hybrid DFT (HSE06) predicts that InCsCl2F2 (P4/mmm, no. 123) has a computed band-gap energy of 5.08 eV.
HSEsol gives CrB-type ScSi (Cmcm, no. 63) (external pressure of 5 GPa) a computed band-gap energy of 0.00 eV. Experimentally, ScSi (Cmcm) at ambient pressure has a band gap of 0 eV (metallic, no gap).
hybrid DFT (HSE06) predicts that Cd6Zn3BeS2Te8 (P1, no. 1) has a computed band-gap energy of 1.58 eV.
hybrid DFT (HSE06) predicts that YCaF5 (C2/c, no. 15) has a computed band-gap energy of 9.44 eV.
DFT-PBEsol predicts that Hf11Sc3C13 (R-3m, no. 166) has a computed band-gap energy of 0.00 eV.
r2SCAN+rVV10 gives moschelite (HgI) a computed band-gap energy of 1.70 eV. When it is measured, the band gap is 2.37 eV (at 300 K, by optical absorption, on a single crystal).
hybrid DFT (HSE06) predicts that SnCuZr (P63mc, no. 186) (biaxial ε_∥ = +1.5%, (0001) plane) has a computed band-gap energy of 0.00 eV.
G0W0@r2SCAN predicts that delafossite InAgO2 (R-3m, no. 166) (r2SCAN-optimized structure) has a computed band-gap energy of 1.90 eV. Measurements on InAgO2 (R-3m) find an optical gap of 2.1 eV (from a Tauc plot, at an unstated temperature, by diffuse reflectance, on a powder).